{"compound": "Si10C9", "space_group": "C222", "method": "DFT-r2SCAN", "bulk modulus [GPa]": 210}
{"compound": "ordered Mg0.25Cd0.25Zn0.5", "space_group": "I4/mmm", "method": "PET-MAD-S 1.6 (machine-learned potential)", "bulk modulus [GPa]": 61}
{"compound": "Y5Co", "space_group": "C2/m", "method": "DFT-r2SCAN", "bulk modulus [GPa]": 43}
{"compound": "manganese hafnium tantalum oxide Mn2HfTaO8", "space_group": "Cmmm", "method": "r2SCAN+U", "bulk modulus [GPa]": 203}
{"compound": "copper technetium iodide Cu2TcI6", "space_group": "R-3", "method": "DFT-r2SCAN", "bulk modulus [GPa]": 11}
{"compound": "Sc-Pt-Ag compound ScPtAg2", "space_group": "I4/mmm", "method": "DFT-r2SCAN", "bulk modulus [GPa]": 131}
{"compound": "spinel MgSc2Se4", "method": "r2SCAN+rVV10", "bulk modulus [GPa]": 65}
{"compound": "yttrium carbide Y3C", "space_group": "R-3m", "method": "DFT-r2SCAN", "bulk modulus [GPa]": 52}
{"compound": "titanium palladium antimonide Ti3Pd4Sb4", "space_group": "I-42m", "method": "DFT-r2SCAN", "bulk modulus [GPa]": 117}
{"compound": "Mg2GeO4", "space_group": "Cmc2_1", "method": "MACE-MPA-0+D3(BJ) (machine-learned potential)", "bulk modulus [GPa]": 158, "measured": "Mg2GeO4 (Pnma): bulk modulus 120 GPa (Brillouin spectroscopy)"}
{"compound": "sodium zinc aluminum sulfide NaZn2AlS4", "space_group": "Pmn2_1", "method": "r2SCAN+rVV10", "bulk modulus [GPa]": 64}
{"compound": "SnGe2As4", "space_group": "P-42m", "method": "r2SCAN+rVV10", "bulk modulus [GPa]": 53}
{"compound": "Zr-Cu compound ZrCu", "space_group": "P4/nmm", "method": "DFT-r2SCAN", "bulk modulus [GPa]": 123, "measured": "ZrCu (amorphous): bulk modulus 121.5 GPa (ultrasonic velocity)"}
{"compound": "RhBO3", "space_group": "P6_322", "method": "DFT-r2SCAN", "bulk modulus [GPa]": 227}
{"compound": "Zr-Ru-Zn compound Zr3RuZn2", "space_group": "P4/mmm", "method": "DFT-r2SCAN", "bulk modulus [GPa]": 135}
{"compound": "hafnium palladium phosphide Hf3Pd4P3", "space_group": "Pnma", "method": "DFT-r2SCAN", "bulk modulus [GPa]": 184}
{"compound": "cobalt bromide CoBr2", "space_group": "P-3m1", "method": "optB88-vdW, Reuss's bound, as under hydrostatic pressure", "bulk modulus [GPa]": 23, "measured": "bulk modulus 24.9 GPa"}
{"compound": "Ba3SiO5", "space_group": "I4/mcm", "method": "DFT-r2SCAN", "bulk modulus [GPa]": 83}
{"compound": "CsNi(CN)2Br", "space_group": "I4/mmm", "method": "DFT-r2SCAN", "bulk modulus [GPa]": 34}
{"compound": "Sr-Y-Pt-Zn compound Sr2YPt4Zn3", "space_group": "P-4m2", "method": "DFT-r2SCAN", "bulk modulus [GPa]": 88}
{"compound": "ZnMnO2", "space_group": "Pna21", "method": "r2SCAN+U", "bulk modulus [GPa]": 134}
{"compound": "Sr2LiAgIn4Pb2", "space_group": "Amm2", "method": "PET-OMat-S (machine-learned potential)", "bulk modulus [GPa]": 33}
{"compound": "Ti-Ni-Ag-Al compound Ti4Ni7AgAl4", "space_group": "P-43m", "method": "DFT-PBEsol", "bulk modulus [GPa]": 173}
{"compound": "Ba2MgTeO6", "space_group": "Fm-3m", "method": "MACE-MPA-0+D3(BJ) (machine-learned potential)", "bulk modulus [GPa]": 114}